First-principles data

Q: What does r²SCAN give for Mg2ScSbO6 in R3?
A: The compression modulus is 172 GPa.

Q: What does r²SCAN0 give for orthorhombic Al$_2$BeO$_4$ in Pnma?
A: The compression modulus is 251 GPa.
When Al2BeO4 (Pnma) is measured, the bulk modulus is 240 GPa (single crystal, aggregate average of measured single-crystal elastic constants).